Calculated properties

crystal  space group  case  theory  remark  result  observed
PbMnO4  I41md  -  r2SCAN+U  -  largest atomic moment 2.62 μB; magnetisation 0.00 T; lead of parallel spins over the best other order -1 meV per magnetic atom  -
KBaHgBi  Pbcm  -  DFT-HSE06  -  calculated band gap 0.00 eV  -
LaCo2B2C  I4/mmm  no spin  DFT-r2SCAN  -  density 7.01 g/cm³; cohesive energy 5.84 eV/atom; states at Fermi level 0.71 per eV per atom  -
InSe  -  2D sheet, two layers, turned 180°, Se over In  PBE+D3  -  electron affinity 4.57 eV  -
MgCN2  R-3m  -  DFT (LDA)  without LO-TO splitting  highest zone-center phonon 2184 cm⁻¹  -
SnNbSe2  P-6m2  -  r2SCAN+rVV10  -  density 6.54 g/cm³; energy above competing phases 6 meV/atom; cohesive energy 4.66 eV/atom; states at Fermi level 0.29 per eV per atom  -
InGaPAs  Pmn21  (100) surface, 8.3 Å film  DFT (LDA)  doubtful: it includes the strain energy of another functional's geometry  surface energy 0.75 J/m²  -
Y2NiPo6  Amm2  -  r2SCAN+rVV10  -  magnetic moment 0.00 μB per atom  -
LuZnGa  P63mc  -  DFT-r2SCAN  -  magnetic moment 0.00 μB per atom  -
Nb2B3  P4/mbm  -  DFT-PBE  -  magnetic moment 0.00 μB per atom  -
cubic AlLaO3  Pm-3m  -  DFT-PBEsol  -  formation energy -3.40 eV per atom  La2Al2O6 (R-3c): formation enthalpy -3588 kJ/mol (298 K)
ordered Zr0.5Ti0.5O2  I-4m2  -  DFT-r2SCAN  -  calculated Kane energy of the transition across the least direct gap 1.85 eV  -
cristobalite-type BAsO4  I-4  at 3 GPa  DFT-PBE  -  volume 11.4 Å³ per atom  BAsO4 (I-4) at ambient pressure: volume 11.26 Å³/atom (diffraction)
YGa2  P6/mmm  +1.2% biaxial strain in the (0001) plane  DFT-r2SCAN  -  density of states within about 0.2 eV of the Fermi level 0.405 states/eV per atom; mean Fermi velocity 6.530 10⁵ m/s; Drude plasma energy (mean over directions) 4.883 eV; Drude plasma energy (in the basal plane) 5.183 eV; Drude plasma energy (along c) 4.221 eV; resistivity times mean free path, ρλ (mean over directions) 15.10 10⁻¹⁶ Ω m²  -
Mg(OH)2·H2O  P21  -  r2SCAN+rVV10  -  density 2.17 g/cm³; energy above competing phases 31 meV/atom; cohesive energy 4.02 eV/atom  -
CaMgP2Se6  R-3  -  r2SCAN+rVV10  -  calculated least direct gap 2.45 eV  -
H2POI3  Cm  -  optB86b-vdW  -  volume 25.6 Å³ per atom  -
Mo2CSi  P-6m2  -  DFT-r2SCAN  -  bulk modulus 269 GPa  -
TaNbSi  P3m1  -  DFT-PBEsol  -  elastic constant C13 152.9 GPa; elastic constant C33 269.9 GPa; elastic constant C44 81.51 GPa; Drude plasma energy (mean over directions) 5.029 eV; Drude plasma energy (in the basal plane) 5.292 eV; Drude plasma energy (along c) 4.457 eV  -
rhombohedral KNbO3  R3m  at 2 GPa  DFT-PBEsol  -  lowest optical phonon at the zone centre (negative if imaginary) 178.9 cm⁻¹; mean lattice thermal conductivity at 300 K 8.798 W/(m K); lattice thermal conductivity across the c axis at 300 K 8.817 W/(m K); lattice thermal conductivity along the c axis at 300 K 8.760 W/(m K); mean lattice thermal conductivity at 300 K with a single isotope of each element 8.851 W/(m K)  KNbO3 (orthorhombic, Amm2) at ambient pressure: thermal conductivity 4 W/(m K)
Lu2CdTe4  Fd-3m  -  r2SCAN+rVV10  -  density 6.85 g/cm³; cohesive energy 4.18 eV/atom  -
Y3Ir8B6  Fmmm  -  DFT-r2SCAN  -  density 13.46 g/cm³; cohesive energy 7.08 eV/atom; states at Fermi level 0.16 per eV per atom  -
Li2FeCrO4  R-3m  -  r2SCAN+U  -  density 4.31 g/cm³; energy above competing phases 19 meV/atom  -
ordered GeS0.5Se0.5  -  2D sheet  DFT-PBE  -  hole mass (harmonic mean over directions) 0.315 m_e  -